With r²SCAN, we obtain for Ba6Rh2PtAu (R3) a worst-axis ρ_0λ of 41.5 ×10⁻¹⁶ Ω m².
Calculations on Ba2BiTaO6 (No. 148) (-2% biaxial strain in the (10-10) plane) with r²SCAN yield a V/N of 15.4 A^3/atom.
Calculations on a-Si0.07B0.53C0.4 (mass density 2.475 g cm⁻³) with r²SCAN+rVV10 (remark: a learned potential made the glass) yield a Young's modulus (Y) of 306.668 GPa, an average nearest-neighbor bond length of 1.686 Å, an E_form of 0.236 eV per atom and a hydrostatic stress (compression positive) of -1.126 GPa.
Calculations on Cs2SeF4Cl2 (No. 87) with GGA-PBEsol yield a bulk modulus of 3 GPa.
With r²SCAN, we obtain for the HfO2/crystalline CuRu interface, interfacial oxygen 4.5 nm⁻² (remark: a learned potential made the glass) a vacuum work function of the electrode cleaved from the insulator of 5.877 eV and an unrelaxed work of separation of 2.025 J m-2.
With r²SCAN, we obtain for YZrO3 (C2) an effective hole mass parallel to b of 5.7 m0, a valence-band hole effective mass at an angle of 11° to c of 26 m0 and an effective hole mass along a direction tilted 11° from the normal to the b–c plane of 31 m0.
With LAK, we obtain for Cs5AuO2S (No. 123) a V/N of 37.8 A^3/atom.
With r²SCAN+rVV10, we obtain for Ca7SeCl12 (No. 148) a Ca–Cl nearest-neighbor distance of 2.70 Å and a Ca–Se nearest-neighbor distance of 2.93 Å.
With BEEF-vdW, with its ensemble's spread, we obtain for HoPt3 (Pm-3m) a formation energy from the elements of -1.05 eV per atom.
Calculations on RbAlSe2 (No. 70) with r²SCAN+rVV10 yield a Rb root mean square displacement (1D RMSD) at 0 K of 0.060 Å, an Al root mean square displacement (1D RMSD) at 0 K of 0.054 Å and a Se root mean square displacement (1D RMSD) at 0 K of 0.051 Å.
With r²SCAN with spin–orbit coupling, we obtain for YRu2 (Fd-3m) an orbital moment of Ru for a-axis magnetisation of 0.021 μ_B.
With HSE06 with spin–orbit coupling, we obtain for p-type carriers in SnN2S2 (No. 12) a S at carrier concentration 1e+18 cm⁻³ and T = 900 K of 786 uV/K, a S at carrier concentration 1e+19 cm⁻³ and T = 900 K of 588 uV/K, a S at carrier concentration 1e+20 cm⁻³ and T = 900 K of 390 uV/K and a S at carrier concentration 1e+21 cm⁻³ and T = 900 K of 192 uV/K.
With r²SCAN with HSE06 band edges, we obtain for a vacancy on the Sc sublattice in Sc2WO6 (No. 136) a N_unpaired (q = +3) of 0.00, a N_unpaired (q = +2) of 1 and a N_unpaired (q = -3) of 0.00.
With r²SCAN, we obtain for La2Pt3AuGa4 (No. 115) a ⟨q_Bader⟩(La) of 1.67 e, a ⟨q_Bader⟩(Pt) of -1.38 e, a ⟨q_Bader⟩(Au) of -0.85 e and a ⟨q_Bader⟩(Ga) of 0.41 e.
Calculations on Ra3NBr3 (C2/m) with r²SCAN+rVV10 yield a Ra–N nearest-neighbor distance of 2.46 Å and a Ra–Br nearest-neighbor distance of 3.33 Å.
Calculations on a neutral vacancy on the O sublattice in orthorhombic calcium metagermanate perovskite with r²SCAN yield a net magnetic moment of the vacancy supercell relative to the pristine supercell of 0.00 μ_B.
Calculations on Sc2Mg3Hf2 (No. 65) with r²SCAN yield a V_zz(Sc) of -0.76 ×10²¹ V/m², a Sc quadrupolar asymmetry parameter η_Q of 0.15, a Sc quadrupolar coupling constant C_Q (absolute value) of 4.03 MHz, a position of the highest-frequency peak in the scandium NQR spectrum of 0.861 MHz, a V_zz(Hf) of 10.5 ×10²¹ V/m² and a Hf quadrupolar asymmetry parameter η_Q of 0.25.
Calculations on Sr2LaTa3O11 (No. 71) with r²SCAN shifted to the HSE06 gap yield a n(0) of 2.00, a high-frequency dielectric constant of 4.01, a real refractive index (589 nm) of 2.05, a birefringence Δn at long wavelengths of 0.039, a birefringence Δn at 589 nm of 0.043 and an Abbe value of 33.
With r²SCAN with HSE06 band edges, we obtain for a Cd interstitial in brannerite-type cadmium metavanadate (remark: further charges may be stable) a ZPL energy for hole capture by the +1 charge state of 2.47 eV, a relaxation energy E_rel (hole capture, initial charge +1) of 0.51 eV, a mean phonon energy ħω for hole capture at q = +1 of 75 meV, a lower bound on the Huang–Rhys factor S for hole capture in charge state +1 of 6.8, a classical hole capture barrier (q = +1) of 1.86 eV and a peak emission energy E_em for hole capture at charge +1 (if radiative) of 1.95 eV.
Calculations on Mg6SiO8 (No. 225) with r²SCAN yield a ρ of 3.50 g cm⁻³, an E_hull (compound itself excluded from the hull) of 45 meV per atom and an energy of cohesion of 5.49 eV per atom.
With r²SCAN, we obtain for Zr2RuPtBi2 (No. 122) (at 300 K) a median mean free path of heat-carrying phonons of 81 nm, a median phonon group velocity (heat-carrying modes) of 2.1 km s⁻¹ and a median τ of heat-carrying phonons of 35 ps.
Calculations on SrMg30CrO32 (No. 123) with r²SCAN+U yield an in-plane (ab) electron effective mass of 0.40 m0 and an effective mass of electrons along the crystallographic c axis of 0.46 m0.
Calculations on an In-on-Cu antisite defect in roquesite (copper indium disulfide) (in the growth that favours it most) with r²SCAN with HSE06 band edges (remark: further charges may be stable) yield a defect formation energy of the +2 charge state for E_F at the valence band edge of -0.71 eV, a defect formation energy of the +1 charge state for E_F at the valence band edge of 0.43 eV and a defect formation energy of the 0 charge state for E_F at the valence band edge of 1.61 eV.
With r²SCAN, we obtain for MgNiCuGa (No. 216) a Fermi-level DOS projected onto Ni 3d orbitals (per eV per Ni atom) of 0.56, a Fermi-level DOS projected onto Cu 3d orbitals (per eV per Cu atom) of 0.090, a Fermi-level DOS projected onto Ga 4s orbitals (per eV per Ga atom) of 0.067 and a Fermi-level DOS projected onto Ga 4p orbitals (per eV per Ga atom) of 0.46.
Calculations on Ca3Pd8Sb (R3m) with r²SCAN yield a CIELAB lightness of 78, a CIE 1976 a* coordinate of 3, a colour coordinate b* of 3 and a metric chroma C*_ab of 4.
With GGA-PBEsol, we obtain for TiCo4Ni (No. 216) an a-axis lattice constant of 6.491 Å, a ρ of 8.314 g cm⁻³, a ⟨d_NN⟩ of 2.418 Å and a mean nearest-neighbour (NN) distance of nickel for a coordination number of 16 of 2.720 Å.
With r²SCAN, we obtain for Y3InO6 (Cmc21) a ⟨q_Bader⟩(Y) of 2.23 e, a ⟨q_Bader⟩(In) of 1.78 e and a ⟨q_Bader⟩(O) of -1.41 e.
Calculations on clinohedrite (CaZnSiO4·H2O) with the Bethe-Salpeter equation (on r²SCAN's bands) yield a lowest singlet exciton binding energy from the Bethe–Salpeter equation of 0.913 eV, a singlet–triplet exchange splitting of the lowest exciton of 162.2 meV, a f_osc (first bright exciton, optimal polarization) of 0.56 per nm³, a total oscillator strength of the lowest bright exciton of 0.19 per nm³, an energy difference ΔE between the first non-dark singlet state and the lowest singlet state of 264 meV and an E(first bright exciton) − E(S_1) of 264 meV.
Calculations on In3As2P (No. 119) with GGA-PBEsol yield a ρ of 5.331 g cm⁻³, a ⟨d_NN⟩ of 2.597 Å, an a-axis lattice constant of 4.261 Å, a c-axis lattice parameter of 18.02 Å and a mean distance between the phosphorus site and the 4 closest atoms of 2.568 Å.
With HSE12s, we obtain for Ti3Pd5 (P4/mmm) a computed band gap of 0.00 eV.
Experiment gives InSe (P63/mmc) a band gap of 1.34 eV (as the energy of the lowest free exciton, at 17 K, by optical absorption, on a single crystal). Calculations on beta-InSe (P63/mmc) with HSE06+D3 yield a computed band gap of 1.28 eV.
Calculations on TiPt6In (Fm-3m) with the RPA on formation and cohesion (on r²SCAN's orbitals) (remark: from hcp Ti) yield a RPA-calculated E_form of -0.66 eV per atom.